Compound; Symmetry; System; Theory; Remark; Result
InGa2AlN2As2; Pm; on the lattice of InGa2AlN2P2; r2SCAN meta-GGA; -; lowest optical phonon frequency at Γ (imaginary shown as negative) 48.10 cm⁻¹
PaPuGa6; P-6m2; -; r2SCAN meta-GGA; -; electronic density of states N(EF) with SO coupling 0.83 per eV per atom
FrPaTe3; Pm-3m; -; r2SCAN+rVV10; -; "ΔE_hull 0.0 meV atom⁻¹; theoretical density 6.69 g cm⁻³; formation energy E_f calculated with spin–orbit coupling (SOC) -1.135 eV per atom"
tetragonal Mg₂PtSn; #123; -; DFT (PBEsol); -; lowest optical phonon frequency at Γ (imaginary shown as negative) 57.49 cm⁻¹
monoclinic CuMn₃Cl₈; #12; -; r2SCAN+U+rVV10; -; magnetization M 0.00 Bohr magnetons per atom
trigonal Sr₃Rh₂Pd₂As₄; #164; -; r2SCAN meta-GGA; -; "mean Bader effective charge QB of Sr 1.43 e; mean Bader effective charge QB of Rh -0.27 e; mean Bader effective charge QB of Pd -0.65 e; mean Bader effective charge QB of As -0.61 e"
tetragonal In₄Ga₃Sb₇; #119; substitutional Ge on the Ga site (site 2 of 2), 1/6 substitution; DFT-LDA; doubtful: it includes the strain energy of another functional's geometry; substitution energy 0.96 eV
BaY2O4; Pnma; O vacancy, site 4c at 0.07 0.25 0.57; DD-RSH-CAM; further charges may be stable; "zero-phonon energy for hole capture at a centre of charge +1 3.96 eV; E_rel (h⁺ capture at q = +1) 0.96 eV; mean phonon energy of the q → q + 1 hole-capture transition with q = +1 49 meV; S (Huang–Rhys, lower bound) for h⁺ capture at q = +1 19.7; classical hole capture barrier from the configuration coordinate diagram (initial charge +1) 2.34 eV; free-to-bound emission peak (radiative hole capture, initial q = +1) 3.00 eV"
monoclinic CaY₂F₈; #12; -; r2SCAN+D3(BJ); -; "lowest optical phonon frequency at Γ (imaginary shown as negative) 57.46 cm⁻¹; mean clamped-ion dielectric constant 2.163; direction-averaged n(0) 1.471"
NiRh3Zn6; P21/m; -; r2SCAN meta-GGA; -; ΔEf -0.37 eV per atom
monoclinic TaPd₂Pt₈; #12; -; r2SCAN meta-GGA; -; "n(Ta 5d) per atom summed over filled states 3.7; centroid of the occupied Ta 5d PDOS (EF = 0) -4.08 eV; n(Pd 4d) per atom summed over filled states 9.3; centroid of the occupied Pd 4d PDOS (EF = 0) -2.69 eV; n(Pt 5d) per atom summed over filled states 8.9; centroid of the occupied Pt 5d PDOS (EF = 0) -3.50 eV"
Rh₂Si contact on c-BN(001); -; -; r2SCAN meta-GGA; -; interface energy per unit area 3.96 J/m2
La5Ru19Sb12; P-62m; (10-10) surface; RPBE; -; RPBE ΔE_ads(*H) -0.728 eV
antiperovskite Ca3PbO; Pm-3m; (110) surface, ending in half a plane of Ca over CaPbO; r2SCAN meta-GGA; -; calculated Eg,surf 0.04 eV
cubic antiperovskite Ca₃GeO; -; substitutional Te on the Ge site, 1/8 substitution; AM05; -; calculated energy of the lowest unoccupied state relative to the highest occupied state 0.000 eV
rhombohedral LaYI₃Br₃; #146; -; an estimate of Ce³⁺'s light (PBEsol ΔSCF and a learned potential's force constants, scaled to measurement); -; estimated Ce³⁺ 5d–4f photoluminescence (PL) energy 3.30 eV